Calculated properties

We ran DFT (PBEsol) on AlMo$_3$ (Immm) and found that its incompressibility is 229 GPa.
We ran DFT (r2SCAN) on Sr2N2(CN2) (C2/m) (no spin) and found that its E$_f$ is -0.74 eV per atom.
When CaTiN2 (Pmmn) is calculated with r²SCAN+rVV10, the volume is 13.2 Å^3/atom. When it is measured, the volume is 13.41 Å³/atom (293 K, diffraction).
When half-Heusler BiCoZr is calculated with RPBE, the calculated widest band gap in the vicinity of the Fermi level is 1.030 eV and the calculated energy gap between occupied and unoccupied states is 1.030 eV.
We ran PET-OMAD-S+D3(BJ) (machine-learned potential) on ordered AlSe$_{0.5}$S$_{0.5}$ (R3m) and found that its elastic stiffness constant C$_{44}$ is 14.49 GPa and its Hill-averaged Poisson ratio is 0.243.
When SbSe$_2$TeTl$_3$ (P2$_1$) is calculated with r²SCAN+rVV10, the volume is 31.7 Å^3/atom.
When O$_6$RbRh$_2$Ta (R$\bar{3}$) is calculated with DFT (r2SCAN), the net spin moment is 0.00 Bohr magnetons per atom.
We ran PET-MAD-S 1.6+D3(BJ) (machine-learned potential) on a 2D slab of GaInSeTe (Cm) (number of layers: 2) and found that its energy of cleavage is 0.29 J m-2.
When Fe$_4$O$_5$ (Cmcm) is calculated with r²SCAN+U (remark: the magnetic order is undecided), the net spin moment is 0.00 Bohr magnetons per atom.
We ran HSE06 with spin-orbit coupling on Br$_5$Cd$_3$I (Pmn2$_1$) and found that its α$_R$ (CBM, HSE06) is 0.13 eV Å, its fraction of the CBM spin texture along a single axis (HSE06) is 73 %, its overall single-axis fraction of the CBM spin texture (HSE06) is 72 %, its valley splitting at the valence band maximum (HSE06) is 0.000 meV and its direct–fundamental bandgap difference ΔE$_g$ in HSE06 with SOC is 0.01 eV.
When Cu$_2$HoMgZn$_2$ (Imm2) is calculated with DFT (PBEsol), the ρ is 7.84 g cm⁻³ and the Fermi-level density of states is 0.41 per eV per atom.
When hexagonal CsF$_3$Ni (P6$_3$/mmc) is calculated with DFT (r2SCAN), the calculated bandgap energy is 3.20 eV.